We ran r²SCAN+rVV10 on Ba3CaTe8Y3 (R-3m, #166) and found that its EFG Vzz (Ba) is 3.66 ×10²¹ V/m², its quadrupole asymmetry parameter for barium is 0.95, its Ba NQCC (absolute value) is 20.9 MHz, its highest nuclear quadrupole resonance frequency of barium is 11.9 MHz, its EFG Vzz (Ca) is 0.19 ×10²¹ V/m² and its quadrupole asymmetry parameter for calcium is 0.00.

We ran DFT (PBEsol) on SiTi2 (Immm, #71) (cell parameters taken from Ti2Ga) and found that its electron-phonon interaction constant lambda is 0.435 and its mean free path le of conduction electrons at 300 K is 3.977 nm.

When Nb2W (I4/mmm, #139) is calculated with HSE06 hybrid DFT (remark: without LO-TO splitting), the highest Γ-point phonon frequency is 237 cm⁻¹.

When BaLa2P (R-3m, #166) is calculated with r²SCAN+rVV10, the nearest-neighbour bond length d(La–P) is 2.93 Å and the minimum Ba–Ba interatomic distance is 4.17 Å.

We ran r²SCAN+rVV10 on Ba2GeSe4 (Ama2, #40) and found that its energy above the ground-state hull is 37 meV/atom, its cohesive energy (E_coh) is 4.33 eV/atom and its mass density is 4.91 g/cm³.

When holes in InS3Si (P-31m, #162) is calculated with HSE06 + spin-orbit coupling, the Seebeck coefficient at 300 K and a carrier concentration of 1e+18 cm⁻³ is 630 μV/K, the Seebeck coefficient at 300 K and a carrier concentration of 1e+19 cm⁻³ is 432 μV/K, the Seebeck coefficient at 300 K and a carrier concentration of 1e+20 cm⁻³ is 236 μV/K and the Seebeck coefficient at 300 K and a carrier concentration of 1e+21 cm⁻³ is 69 μV/K.

When CuF2O2Sr2 (I4/mmm, #139) is calculated with r2SCAN meta-GGA (remark: may be too low, without LO-TO splitting), the phonon cutoff frequency is 492 cm⁻¹.

When holes in ordered Mg0.75Zn0.25O (P4/mmm, #123) is calculated with HSE06 + spin-orbit coupling, the Seebeck coefficient at 600 K and a carrier concentration of 1e+18 cm⁻³ is 666 μV/K, the Seebeck coefficient at 600 K and a carrier concentration of 1e+19 cm⁻³ is 467 μV/K, the Seebeck coefficient at 600 K and a carrier concentration of 1e+20 cm⁻³ is 269 μV/K and the Seebeck coefficient at 600 K and a carrier concentration of 1e+21 cm⁻³ is 80 μV/K.

When Au7NiZn4 (P-1, #2) is calculated with r2SCAN meta-GGA, the N_3d(EF) of Ni in states/(eV·Ni atom) is 0.70, the N_5d(EF) of Au in states/(eV·Au atom) is 0.068 and the N_3d(EF) of Zn in states/(eV·Zn atom) is 0.005.

We ran r2SCAN meta-GGA on C4Cr16Si (C2/m, #12) and found that its Cr 3d electron count per atom (filled states) is 5.1, its band center ε_3d − EF of occupied Cr states is -2.38 eV, its Si 3p electron count per atom (filled states) is 3.0, its band center ε_3p − EF of occupied Si states is -4.31 eV, its C 2p electron count per atom (filled states) is 3.4 and its band center ε_2p − EF of occupied C states is -4.92 eV.

We ran r²SCAN+rVV10 on K2S16W7 (Pc, #7) and found that its cell volume per atom is 25.1 Å³ per atom.

When molybdenum iron boride (Mo2FeB2) (Immm, #71) is calculated with r2SCAN meta-GGA, the density of states at the Fermi energy is 0.39 per eV per atom.

When In2O6PtSn (R3, #146) (cell parameters taken from NiIn2SnO6) is calculated with r²SCAN+rVV10, the calculated VBM–CBM gap is 0.00 eV.

When a substitutional Pm impurity at the Zr site in OTeZr (P4/nmm, #129) (growth conditions most conducive to defect formation) is calculated with r²SCAN+rVV10 with HSE06 band edges, the defect formation energy at the valence band maximum (q = 0) is 1.00 eV and the defect formation energy at the valence band maximum (q = -1) is 1.02 eV.

We ran r2SCAN meta-GGA on AuLuNi4 (F-43m, #216) (remark: metallic, and in good metals electrons carry most of the heat) and found that its Pugh's ratio B/G is 2.16, its vl is 4.70 km s⁻¹, its transverse sound velocity is 2.51 km s⁻¹, its mean sound velocity vm is 2.81 km s⁻¹, its Debye temperature is 352 K and its minimum lattice thermal conductivity is 0.96 W/m·K.

When V3Mo2Cr4 (P-3m1) is calculated with PET-OMat-S (machine-learned potential) (remark: without LO-TO splitting), the highest Γ-point phonon frequency is 301 cm⁻¹.

We ran r²SCAN+U on potassium iron(III) sulfate (KFe(SO4)2) (P-3, #147) and found that its cell volume per atom is 13.5 Å³ per atom. Measurements on KFe(SO4)2 (C2/m) find a volume of 13.72 Å³/atom (diffraction).

We ran r2SCAN meta-GGA on Ca3Mg3Sr (Cmmm, #65) and found that its L* is 82, its CIELAB red-green coordinate a* is 4, its CIE b* is 8 and its C* (CIELAB color) is 9.

We ran r2SCAN meta-GGA on F13KSb4 (I-4, #82) (remark: signs depend on the cell's orientation) and found that its r63 (electronic contribution) is -0.08 pm/V, its r13 (electronic contribution) is -0.13 pm/V, its r51 (electronic contribution) is -0.13 pm/V and its r41 (electronic contribution) is -0.08 pm/V.

When AuCs2F6Rb (Fm-3m, #225) is calculated with HSE06 hybrid DFT, the calculated direct band gap is 3.11 eV and the calculated E_gap with SO coupling is 3.02 eV.

When a film of rhombohedral BiAlO3(11-20) on cubic Si(110) is calculated with r²SCAN+rVV10, the closest atomic contact across the interface is 1.67 Å.

We ran HSE06 hybrid DFT on a substitutional Ce impurity at the Hf site in non-crystalline HfSiO4 (average over sites) (remark: this method missed its lab check; a learned potential made the glass) and found that its Et − EV, vertical transition +1 → 0 is 2.37 eV, its +1 → 0 charge transition level below the conduction band bottom, atoms fixed in the relaxed structure of charge state +1 is 3.57 eV, its Et − EV, vertical transition 0 → -1 is 4.42 eV, its 0 → -1 charge transition level below the conduction band bottom, atoms fixed in the relaxed structure of charge state 0 is 1.52 eV, its Et − EV, vertical transition -1 → 0 is 1.71 eV and its -1 → 0 charge transition level below the conduction band bottom, atoms fixed in the relaxed structure of charge state -1 is 4.23 eV.

We ran r²SCAN with HSE06 band edges on interstitial N in Mg4N4Ti (P-1, #2) (remark: further charges may be stable) and found that its trap level Et − Ev (0/-) is 1.93 eV, its trap depth Ec − Et (0/-) is 0.86 eV, its trap level Et − Ev (-/3-) is 2.76 eV and its trap depth Ec − Et (-/3-) is 0.03 eV.

We ran r²SCAN+rVV10 and r²SCAN on BeTe4Zn3 (P-43m, #215) (remark: signs depend on the cell's orientation) and found that its piezoelectric coefficient d14 is -2.1 pC/N.

We ran HSE06 hybrid DFT on BaCoO5Y2 (Pnma, #62) and found that its max. abs. magnetic moment per Co atom (within atomic spheres) is 2.52 μB.

We ran PBEsol+DMFT at 600 K with a fixed double counting, paramagnetic on B2CoFe4Si (I4/mcm, #140) and found that its Eg (DMFT, paramagnetic) is 0.0 eV, its effective mass enhancement from dynamical mean-field theory is 2.39, its coefficient of the T-linear electronic heat capacity per formula unit in DMFT is 55.4 mJ/(mol K²), its largest DMFT instantaneous local moment m_inst along the spin quantisation axis is 1.95 μB and its maximum persistent local moment μ_loc (one Cartesian component, paramagnetic DMFT) is 0.97 μB.

We ran r²SCAN+U+rVV10 shifted to the HSE06 gap on ordered Cs0.5Rb0.5FeBr4 (P-1, #2) and found that its static refractive index n(0) is 1.80, its electronic part of the relative permittivity (εel) is 3.25, its n(589 nm) is 1.90, its optical birefringence (λ → ∞) is 0.026, its birefringence (λ = 589 nm) is 0.035 and its νd is 8.6.

When Cr on In's site in zinc-blende InAs (F-43m) (in the growth that favours it most) is calculated with r²SCAN+rVV10 with HSE06 band edges, the formation energy with the Fermi level at midgap is 1.38 eV.

We ran r²SCAN, from the elastic constants on Ga2N4SnZn (P-42m, #111) and found that its longitudinal sound velocity vl (polycrystalline average) is 6.80 km s⁻¹, its transverse elastic wave velocity vt of the polycrystalline material is 3.75 km s⁻¹ and its Debye temperature (TD) derived from the elastic tensor is 530 K.

When double perovskite Ba2CoMoO6 (temperature: 300 K) is calculated with r²SCAN+U, the ω at 50% κph accumulation is 73 cm⁻¹ and the ω at 90% κph accumulation is 232 cm⁻¹.

We ran r2SCAN meta-GGA on the (100) surface plane of AsCoLaN (P4/nmm, #129) (AsCoLaN-terminated, with AsCoLaN beneath) and found that its mean in-plane tensile surface stress is -0.4 N/m.

We ran r2SCAN meta-GGA on BrFK (I4/mmm, #139) and found that its cell volume per atom is 23.8 Å³ per atom.